CdI2-type RhTe2 was studied in r2SCAN meta-GGA, where its K_0 equals 48 GPa.

tetragonal V4Al3 [I4/mmm] was studied in r2SCAN meta-GGA, where its K_0 equals 152 GPa.

V2WMo [Fm-3m] was studied in r2SCAN meta-GGA, where its K_0 equals 248 GPa.

Within r2SCAN meta-GGA, hexagonal BaPd2Au3 [P6/mmm] is found to have a K_0 of 106 GPa.

Within r2SCAN meta-GGA, hexagonal Ca3FeN3 [P6_3/m] is found to have a K_0 of 85 GPa.

Within r2SCAN meta-GGA, HfMnGe [Pnma] is found to have a K_0 of 129 GPa.

Within r2SCAN meta-GGA, Ti4GeAs7 [Pm] is found to have a K_0 of 118 GPa.

Within DFT (PBEsol), hexagonal SrZn2Ga3 [P6/mmm] is found to have a K_0 of 58 GPa.

tetragonal ordered Ca4Sb0.5As2.5 [I-4] was studied in r²SCAN+rVV10, where its K_0 equals 49 GPa.

Within r2SCAN meta-GGA, YPt2ZnGa [I-4m2] is found to have a K_0 of 132 GPa.

Within r2SCAN meta-GGA, hexagonal HfNiAl [P-62m] is found to have a K_0 of 158 GPa.

monoclinic MnSnS4 [P2/m] was studied in r²SCAN+rVV10, where its K_0 equals 38 GPa.

Within r²SCAN+rVV10, orthorhombic AgPS [Pnma] is found to have a K_0 of 65 GPa.

tetragonal TbVO4 [I4_1/amd] was studied in PBE+D3, where its K_0 equals 135 GPa. As measured, it has a bulk modulus of 122 GPa (zircon, powder, 300 K, high-pressure synchrotron XRD).

NH4CH2NS2 [Pca21] was studied in r²SCAN+rVV10, where its K_0 equals 16 GPa.

Within DFT (PBEsol), monoclinic AgRbK2Cl4 [P2/m] is found to have a K_0 of 14 GPa.

rhombohedral SrCa8As6 [R-3] was studied in r²SCAN+rVV10, where its K_0 equals 41 GPa.

Within PBE0, rhombohedral Sb [R-3m] is found to have a K_0 of 37 GPa. Experimentally, it has a bulk modulus of 39.7 GPa (298 K, high-pressure X-ray diffraction).

Within PET-MAD-S 1.6 (machine-learned potential), tetragonal TiZn2Ge [P4/mmm] is found to have a K_0 of 105 GPa.

Within r2SCAN meta-GGA, Ba2Cu4BiSb3 [P-4m2] is found to have a K_0 of 62 GPa.

Within r2SCAN meta-GGA, RuAsP [P2/m] is found to have a K_0 of 179 GPa.

Within r²SCAN+rVV10, orthorhombic Ba2InGaS5 [Cmc2_1] is found to have a K_0 of 48 GPa.

Within r2SCAN meta-GGA, rhombohedral Mg2ScCr3Se8 [R-3m] is found to have a K_0 of 68 GPa.

monoclinic SrCu2Sn2 [C2/m] was studied in r2SCAN meta-GGA, where its K_0 equals 61 GPa.

Within r²SCAN+rVV10, tetragonal Ta2Cu [I4/mcm] is found to have a K_0 of 218 GPa.

orthorhombic MgSeO4 [Pmn2_1] was studied in DFT (PBEsol), where its K_0 equals 69 GPa.

Within r2SCAN meta-GGA, monoclinic RhGeSe [P2_1] is found to have a K_0 of 130 GPa.

Within DFT (PBEsol), tetragonal CaNi2Si2N [I4/mmm] is found to have a K_0 of 143 GPa.

Within r2SCAN meta-GGA, AuGe2 [Pnnm] is found to have a K_0 of 84 GPa.

Sc9Al3N2 [P-3m1] was studied in r2SCAN meta-GGA, where its K_0 equals 93 GPa.

cubic Hf4BN3 [Pm-3m] was studied in r2SCAN meta-GGA, where its K_0 equals 251 GPa.

monoclinic Mg3HfZr5 [Cm] was studied in PET-OMAD-S (machine-learned potential), where its K_0 equals 61 GPa.